Formula & Space group & System & Functional & Remark & Result & lab value \\
\hline
MgPb$_{4}$Te$_{2}$S$_{2}$Se & C2/m, #12 & - & DFT (PBEsol) & doubtful: the cell and its end members may not have kept one structure & energy of mixing from MgPb4S4Se and MgPb4Te4Se in the C2/m structure 29.72 meV/atom & - \\
YRh2B2C & I4/mmm & - & r2SCAN meta-GGA & - & electron phonon coupling lambda 0.39; three lowest branches share of lambda 27 %; superconducting temperature 0.35 K; superconducting temperature anisotropic 0.63 K; superconducting temperature by McMillan's formula 0.41 K; superconducting temperature by Allen and Dynes formula 0.42 K & - \\
Ti$_{3}$MoIr(010) slab & Cmcm, #63 & - & DFT (PBEsol) & - & surface energy 1.89 J/m2 & - \\
Ra$_{2}$LaCu$_{2}$CoO$_{7}$ & Pmmm, #47 & - & r²SCAN+U & - & mean Bader charge (Ra) 1.60 e; mean Bader charge (La) 2.12 e; mean Bader charge (Cu) 1.09 e; mean Bader charge (Co) 1.32 e; mean Bader charge (O) -1.26 e & - \\
Ta$_{6}$CoRu$_{5}$ & C2/m, #12 & - & r2SCAN meta-GGA & - & elastic constant (C11) 386 GPa; elastic constant (C12) 199 GPa; elastic constant (C13) 195 GPa; elastic constant (C22) 368 GPa; elastic constant (C23) 191 GPa; elastic constant (C33) 386 GPa & - \\
Li$_{2}$CuH$_{3}$ & C2/c, #15 & - & r²SCAN+SOC & - & valence spin splitting 0.00 meV; valence spin splitting coefficient α 0.00 eV Å; conduction spin splitting 0.00 meV; conduction spin splitting coefficient α 0.00 eV Å & - \\
FeCu & P4/mmm, #123 & - & r2SCAN meta-GGA & - & largest atomic moment 2.94 μB; magnetisation 1.43 T; size of the spin polarisation at Fermi level 53 %; lead of parallel spins over the best other order 74 meV per magnetic atom & Fe0.5Cu0.5 (alloy, Fm-3m): ordered moment 2.35 μB (for Fe, low-temperature saturation magnetization); FeCu (alloy, Fm-3m): saturation moment per atom 1.162 μB (0 K, saturation magnetization) \\
Sr2Pd3CuBi4 & P-4m2 & - & mBEEF & - & formation energy -0.64 eV/atom & - \\
SnIn$_{2}$Se$_{4}$ & R-3m, #166 & R-3m configuration, 40% heteroatomic pairs & r²SCAN+rVV10 & - & volume 26.0 Å³/atom & - \\
Y$_{2}$MoO$_{4}$(SeO$_{3}$)$_{2}$ & P-1, #2 & - & r2SCAN meta-GGA & - & electron density of states mass 11 m_e; effective density of conduction states at 300 K 9.1e+20 per cm³; distance to the next conduction band 0.00 eV; hole mass 11 m_e; hole density of states mass 9.7 m_e; effective density of valence states at 300 K 7.6e+20 per cm³ & - \\
CuCl$_{3}$ & C2/m, #12 & -1.2% axial strain in the [001] direction & HISS & - & calculated band gap 1.91 eV & - \\
C2H7N7O & P21/c & - & r²SCAN+rVV10 & - & energy above hull 112 meV/atom; cohesive energy 4.27 eV/atom; density 1.70 g/cm³ & - \\
Y2CuGe2 & C2/m & - & r2SCAN meta-GGA & metallic, and in good metals electrons carry most of the heat & bulk over shear modulus 1.58; longitudinal sound speed 5.16 km/s; transverse sound speed 3.02 km/s; mean sound speed 3.35 km/s; Debye temperature 366 K; minimum lattice thermal conductivity 0.84 W/(m K) & - \\
Mg$_{3}$InN(310) slab & Pm-3m, #221 & - & r2SCAN meta-GGA & - & surface energy 0.96 J/m2 & - \\
Cs6CdBr8 & Fm-3m & - & r²SCAN+rVV10 & - & electrons per atom (filled shells, Cs 5p) 6.0; band centre from the valence band top (filled shells, Cs 5p) -6.46 eV; electrons per atom (filled shells, Cd 4d) 10; band centre from the valence band top (filled shells, Cd 4d) -6.48 eV; electrons per atom (filled shells, Br 4p) 5.8; band centre from the valence band top (filled shells, Br 4p) -0.53 eV & - \\
Ca2Ag2Au15 & R-3m & - & r2SCAN meta-GGA & - & states at the Fermi level per eV per atom of its element (Ca 3d) 0.20; states at the Fermi level per eV per atom of its element (Ag 4d) 0.022; states at the Fermi level per eV per atom of its element (Au 5d) 0.070 & - \\
Li$_{2}$RhH$_{4}$ & I4/mmm, #139 & - & r2SCAN meta-GGA & - & interband ε2 (0.5 eV) 0.00; interband ε2 (0.75 eV) 0.00; interband ε2 (1 eV) 0.00; interband ε2 (1.25 eV) 0.03; interband ε2 (1.5 eV) 1.0; interband ε2 (2 eV) 9.8 & - \\
CuReO4 & I41/a & - & r²SCAN+U+rVV10 & - & bulk modulus 41 GPa & CuReO4 (I41cd): bulk modulus 26 GPa (295 K, synchrotron X-ray diffraction in a diamond anvil cell with helium) \\
K$_{2}$SnH$_{6}$ & Fm-3m, #225 & - & HSE06 hybrid DFT & - & calculated band gap 2.21 eV & - \\
C$_{14}$H$_{26}$MnO$_{20}$S$_{2}$ & P-1, #2 & - & r²SCAN+U+rVV10 & - & site moments (Mn) 4.29 μB & - \\
K$_{2}$BO$_{2}$(OH) & Pnma, #62 & - & HSE06 hybrid DFT & - & calculated band gap 5.30 eV & - \\
Ca$_{2}$Lu$_{2}$O$_{5}$ & P4/mmm, #123 & - & MACE-MPA-0 (machine-learned potential) & - & formation energy -3.19 eV/atom & - \\
RbLiThTe3 & Cmcm & - & r²SCAN+rVV10 & - & mean Bader basin volume (Rb) 29.7 Å³; mean Bader basin volume (Li) 3.9 Å³; mean Bader basin volume (Th) 24.0 Å³; mean Bader basin volume (Te) 51.5 Å³ & - \\
dolomite-type CaCo(CO$_{3}$)$_{2}$ & - & - & r²SCAN+U & - & elastic constant (C11) 204 GPa; elastic constant (C12) 89.5 GPa; elastic constant (C13) 71.4 GPa; elastic constant (C33) 116 GPa; elastic constant (C44) 41.8 GPa; elastic constant (C14) 20.2 GPa & - \\